Simulation summary

[r²SCAN] Mg2C (space group Fm-3m) (remark: without LO-TO splitting): highest-frequency Γ mode without LO–TO splitting = 415 cm⁻¹
[r²SCAN] Ca3Hf3Sb2P4 (space group P-1) (remark: without LO-TO splitting): highest-frequency Γ mode without LO–TO splitting = 327 cm⁻¹
[r²SCAN] Cu2GaInSe2Te2 (space group C2) (remark: without LO-TO splitting): highest-frequency Γ mode without LO–TO splitting = 211 cm⁻¹
[PBEsol] NaCdCl3 (space group R-3) (remark: without LO-TO splitting): highest-frequency Γ mode without LO–TO splitting = 233 cm⁻¹
[PBEsol] anticotunnite lithia (remark: without LO-TO splitting): highest-frequency Γ mode without LO–TO splitting = 670 cm⁻¹; vs experiment: Li2O (antifluorite, Fm-3m): highest zone-centre phonon 520 cm⁻¹ (powder, Raman spectroscopy)
[HSE12] Mg3N2 (trimagnesium dinitride) (space group P6_3/mmc), -2.25% biaxial strain in the (0001) plane (remark: without LO-TO splitting): highest-frequency Γ mode without LO–TO splitting = 715 cm⁻¹
[MACE-MPA-0+D3(BJ) (machine-learned potential)] CsRbCdMg2O4 (space group Cm) (remark: without LO-TO splitting): highest-frequency Γ mode without LO–TO splitting = 547 cm⁻¹
[r2SCAN+rVV10] Ga4GeSb2Se (space group I-42m) (remark: without LO-TO splitting): highest-frequency Γ mode without LO–TO splitting = 268 cm⁻¹
[HSE06] HfSn(BO3)2 (space group R-3) (remark: without LO-TO splitting): highest-frequency Γ mode without LO–TO splitting = 1264 cm⁻¹
[HSE06] Ge5Si3 (space group Cm), +2% biaxial strain in the (010) plane, other dimensions held (remark: without LO-TO splitting): highest-frequency Γ mode without LO–TO splitting = 402 cm⁻¹
[PBEsol] HgSe4SiTl2 (space group I-42m), +1.2% shear strain between [110] and [001] (remark: without LO-TO splitting): highest-frequency Γ mode without LO–TO splitting = 385 cm⁻¹
[r²SCAN] AlC3V4 MAX phase (remark: without LO-TO splitting): highest-frequency Γ mode without LO–TO splitting = 735 cm⁻¹
[r²SCAN] NASICON-type KO12P3Sn2 (remark: without LO-TO splitting): highest-frequency Γ mode without LO–TO splitting = 1206 cm⁻¹
[PET-OMat-S (machine-learned potential)] Sc2Ni4AlSi3 (space group P-4m2) (remark: without LO-TO splitting): highest-frequency Γ mode without LO–TO splitting = 414 cm⁻¹
[PET-OMAD-S (machine-learned potential)] AgClSeSr (space group P4/nmm) (remark: without LO-TO splitting): highest-frequency Γ mode without LO–TO splitting = 253 cm⁻¹
[rVV10] C12H4F4Cl2O2 (space group P-1), at 4 GPa (remark: without LO-TO splitting): highest-frequency Γ mode without LO–TO splitting = 3168 cm⁻¹